CaAl2O4 (monocalcium aluminate) [P2_1/m, #11], -1.6% biaxial strain in the (001) plane; SevenNet-0 (machine-learned potential); mean atomic volume 10 Å^3/atom; vs measured: unstrained CaAl2O4 (P21/c): volume = 12.73 Å³/atom (diffraction)
Lu3NbO7 [Cmcm, #63]; PBEsol (remark: without LO-TO splitting); ω_max(Γ) 910 1/cm
Tb3Fe5O12 [Ia-3d]; MS2; formation energy from the elements -2.3 eV atom⁻¹
CsGdZnTe3 [Cmcm, #63], at 300 K; r2SCAN+rVV10; lattice contribution to the thermal conductivity along a within one grain of size 100 nm 1.4 W/(m K); b-axis lattice thermal conductivity of a single 100 nm grain 0.35 W/(m K); grain-interior phonon thermal conductivity parallel to c at 100 nm grain size 0.89 W/(m K)